Task: estimate the DFT (r2SCAN) result for rhombohedral RuFe3Sc2 [R-3m].
Answer: magnetic moment 1.0 μB per atom

Task: estimate the DFT (r2SCAN) result for tetragonal Zr2MgSc9 [P4/mmm].
Answer: magnetic moment 0.1 μB per atom

Task: estimate the r2SCAN+U result for monoclinic Co7CuAs16O48 [C2/m] (remark: the magnetic order is undecided).
Answer: magnetic moment 0.0 μB per atom

Experiment gives CrNaTe2 (P-3m1) a saturation moment per atom of 0.65 μB (single crystal, in a saturating field, 2 K, SQUID magnetometry).
Q: What does DFT (r2SCAN) give for trigonal CrNaTe2 [P-3m1]?
A: The magnetic moment is 0.8 μB per atom.

Q: What does r2SCAN+rVV10 give for orthorhombic MoCaO3?
A: The magnetic moment is 0.0 μB per atom.

Task: estimate the vdW-DF3-opt2 result for B2 PdLu.
Answer: magnetic moment 0.0 μB per atom

Task: estimate the DFT (r2SCAN) result for Mn9Ir4Pd7 [P4/m].
Answer: magnetic moment 0.2 μB per atom

Task: estimate the r2SCAN+rVV10 result for orthorhombic Zn3O5C [Pbam].
Answer: magnetic moment 0.0 μB per atom